First-principles data

[DFT (r2SCAN)] alpha-lithium nitridovanadate: volume = 9.1 Å³ per atom; vs experimental value: volume = 9.29 Å³/atom (diffraction)
[r²SCAN+rVV10 with HSE06 band edges] CsErZnSe3 (space group Cmcm), Ba on Cs's site, in the growth that favours it most: formation energy with Fermi level at valence band top (charge +1) = -0.99 eV, formation energy with Fermi level at valence band top (charge -1) = 4.43 eV